Computed values

With r2SCAN meta-GGA, we obtain for Cu₂TiHfSi₄ in P4mm an average QTAIM charge of Hf of 1.51 e, an average QTAIM charge of Ti of 1.32 e, an average QTAIM charge of Cu of -0.27 e and an average QTAIM charge of Si of -0.57 e.
Calculations on Ba(IO3)2·H2O in C2/c with RPBE (remark: from a calculation that gave no moduli) yield a C11 of 6.4 GPa, a C12 of 3.7 GPa, a C13 of 7.7 GPa, a C33 of 50.5 GPa, a C44 of 14.3 GPa and a C66 of -2.9 GPa.
Calculations on AlGeP in P3m1 with DFT (PBEsol) yield a wavenumber of the lowest-lying optical phonon at the Brillouin zone centre (negative if imaginary) of 67.32 cm-1.
With r2SCAN with HSE06 band edges, we obtain for the point defect Sb_{Se} in BaB₂Se₆ in Cmce (16g (0.21, 0.19, 0.59)) an emission FWHM at 300 K for electron capture in charge state 0 of 0.39 eV.
Calculations on Al₄La₄SeS in C2/m with TPSS (remark: doubtful: it includes the strain energy of another functional's geometry) yield an enthalpy of formation of -1.12 eV/atom.
Calculations on Bi2GeSe4 in R3m with r2SCAN+rVV10 and r2SCAN yield an electron Fröhlich coupling constant of 0.572, an electron polaron binding energy Ep of 9.6 meV, a m*_pol (electron) of 0.52 m0, a Fröhlich polaron coupling constant for holes of 0.542, a hole polaron stabilization energy of 9.1 meV and a polaron-renormalised hole mass of 0.51 m0.
With r2SCAN meta-GGA, we obtain for Na2Cd(SO4)2·2H2O in P21/c a hole effective mass at 2° from the normal to the ab plane of 2.2 m0, a mh at 2° to [100] of 5.0 m0 and a hole effective mass along b of 7.1 m0.
With revPBE, we obtain for 2H-WSe₂ in P6₃/mmc (remark: it relaxed far from the starting structure; without LO-TO splitting) a highest-frequency Γ mode without LO–TO splitting of 296 cm-1. Experimentally, it has a highest zone-centre phonon of 310 cm⁻¹ (resonant Raman scattering).
With r2SCAN+rVV10, we obtain for RuPr₆Br₁₀(010) in P1̄ (top layer Br, then Br and Pr) a shift of the outer Br atoms toward the vacuum, relative to the slab midplane of -0.04 Å.
With a Pourbaix diagram (r2SCAN, with tabulated energies of ions and oxides), we obtain for GdAlO3 perovskite in Pnma (pH: 7) a ΔG_pbx (pH 7, 0 V) of 0.08 eV/atom and a dissolved plus gaseous atom fraction on an O- and H-free basis (pH = 7, E = 0 V) of 50 %.
With r2SCAN+rVV10, we obtain for SrGaAlTe4 in P4/nbm (at 600 K) a frequency at 50% cumulative lattice thermal conductivity for 100 nm grains of 36 cm-1 and a frequency at 90% cumulative lattice thermal conductivity for 100 nm grains of 88 cm-1.
Calculations on Rh₂Ca₂GeSi in P4mm with HSE06 hybrid DFT yield a calculated electronic band gap of 0.00 eV.
With rVV10, we obtain for C6H9N3S2 in P21 (+1.5% biaxial strain in the (001) plane) a cell length a of 6.150 Å, a b-axis length of 7.523 Å, a unit-cell edge length c of 10.27 Å, a crystallographic density Dx of 1.309 g cm⁻³, a mean nearest-neighbour distance of 1.186 Å and a minimum first-shell distance around C of 1.084 Å.
With r2SCAN with spin–orbit coupling, we obtain for Cu₃PSe₂S₂ in Pmn2₁ (remark: The undoped crystal's own electrons and holes change the coefficient by 10 μV/K or more up to 10¹⁹ per cm³ at 900 K, and the second set's often at heavier doping and lower temperature too. Those values hang on the gap, and on giving electrons and holes the same relaxation time. r2SCAN usually makes a gap too narrow. HSE06 gives these bands a gap of 1.56 eV) a S_undoped(600 K) with DOS scattering of -562 μV K⁻¹ and a S_undoped(900 K) with DOS scattering of -313 μV K⁻¹.
With r2SCAN with HSE06 band edges, we obtain for the point defect Mo_{V} in V₂CaO₆ in C2/m a number of unpaired electrons (q = +1) of 0.00 and a number of unpaired electrons (q = 0) of 1.
Calculations on Sn₂Sc₂Y₂O in I4/mmm with r2SCAN meta-GGA (remark: metallic, and in good metals electrons carry most of the heat) yield a ratio of bulk modulus to shear modulus of 1.82, a longitudinal sound velocity vL of 5.17 km/s, a transverse acoustic velocity of 2.91 km/s, a vm of 3.24 km/s, a TD of 343 K and a minimum lattice thermal conductivity of 0.78 W m-1 K-1.
Calculations on V6SnGe in Pm-3 with r2SCAN meta-GGA yield a bandgap calculated with spin–orbit coupling (SOC) of 0.00 eV.
With r2SCAN+rVV10, we obtain for praseodymium(0001)/Zr₃Te(101) a work per unit area to separate the interface into two free surfaces of 1.99 J m-2, a shortest distance across the interface of 2.97 Å and a work function difference (Pr minus Zr₃Te) of -0.0403 eV.
Calculations on PtCoMg₄La₂ in Amm2 with r2SCAN meta-GGA yield an electronic density of states N(EF) with SO coupling of 0.52 per eV per atom and a cohesive energy Ec including the spin-orbit interaction of 3.41 eV/atom.
Calculations on Th5Sb4As in R-3m with r2SCAN+rVV10 yield a 450 nm reflectance of 38 %, a 550 nm reflectance of 29 %, a 633 nm reflectance of 24 % and a 650 nm reflectance of 24 %.
With r2SCAN meta-GGA, we obtain for Al₃HfSc₂ in Imma an electronic density of states N(EF) with SO coupling of 0.66 per eV per atom and a cohesive energy Ec including the spin-orbit interaction of 4.57 eV/atom.
With RPBE, we obtain for Mo₃Nb₄Ti(110) in Im3̄m (slab: large) a ΔE_F (RPBE) of -1.91 eV.
With r2SCAN+rVV10, we obtain for BaCdOTe in P63mc an energy above the hull (EAH) of 0.0 meV atom⁻¹, an atomization energy per atom of 3.98 eV/atom, a crystallographic density Dx of 5.87 g cm⁻³ and a spin-orbit-corrected formation energy per atom of -1.752 eV/atom.
With r2SCAN with HSE06 band edges, we obtain for gadolinium/indium phosphide (001) (remark: this method failed a lab check: a barrier's change between two contacts on one III–V crystal; this method failed a lab check: a barrier's change between two nitrides or other such compounds on Si or Ge; 4f levels left out) a ΦBn of -0.11 eV and a ΦBp of 1.44 eV.